Calculated properties

The (110) surface of NaInW2O8 (P2/c) (ending in half a plane of O over half a plane of O, WO, In, half a plane of O and 2 O, from the bulk band edges) was studied in HSE06, where its surface ionization energy equals 8.98 eV.
orthorhombic Sc6RuZn5 (Cmmm) was studied in r2SCAN, where its ⟨q_Bader⟩(Sc) equals 1.46 e, its ⟨q_Bader⟩(Ru) equals -2.22 e and its ⟨q_Bader⟩(Zn) equals -1.31 e.
Within r2SCAN, tetragonal MgRhSn2 (P4_2/mnm) is found to have a theoretical density of 6.77 g/cm^3, a cohesive energy (E_coh) of 3.73 eV/atom and a density of states at the Fermi level of 0.246 per eV per atom.
trigonal Sr3TeSe2 (P-3m1) was studied in r²SCAN with spin–orbit coupling, where its ratio of a-axis electrical conductivity to relaxation time at 900 K without doping equals 4.6e-05 ×10¹⁸ per Ω m s and its intrinsic σ/τ along c at 900 K equals 3.2e-05 ×10¹⁸ per Ω m s.
Hf3Zr2NbN6 (C2/m) was studied in r2SCAN, where its occupation n_2p per N atom equals 4.1 and its N 2p-band center vs. E_F (occupied states) equals -5.76 eV.
rhombohedral CsK2CeCl6 (R3) was studied in MACE-MPA-0 (machine-learned potential), where its lowest zone-centre optic mode frequency (negative when imaginary) equals 33.75 1/cm.
rhombohedral magnesium triflate (R-3) was studied in a hybrid's calculation of manganese's light (HSE06 ΔSCF on r²SCAN+U's structure, scaled to measurement), where its Mn²⁺ emission energy equals 2.012 eV.
Within r2SCAN, orthorhombic RhSbS (Pmn2_1) is found to have a formation enthalpy of -0.65 eV/atom.
tetragonal HfPtAg (P4/nmm) was studied in r2SCAN, where its density of states at the Fermi energy equals 0.28 per eV per atom.
Within r2SCAN, cubic CrRh2Zn (Fm-3m) is found to have a ⟨q_Bader⟩(Cr) of 1.01 e, a ⟨q_Bader⟩(Rh) of -0.69 e and a ⟨q_Bader⟩(Zn) of 0.38 e.
cubic AgIn5O8 (F-43m) was studied in r2SCAN, where its Ag 4d partial density of states at the Fermi level per eV per Ag atom equals 1.04, its In 5s partial density of states at the Fermi level per eV per In atom equals 0.002, its In 5p partial density of states at the Fermi level per eV per In atom equals 0.004 and its O 2p partial density of states at the Fermi level per eV per O atom equals 0.098.
Within PET-OMat-S (machine-learned potential), kotulskite (palladium monotelluride) (P6_3/mmc) (+2.4% uniaxial strain along [1-100], other dimensions held) is found to have a lowest zone-centre optic mode frequency (negative when imaginary) of 54.75 1/cm.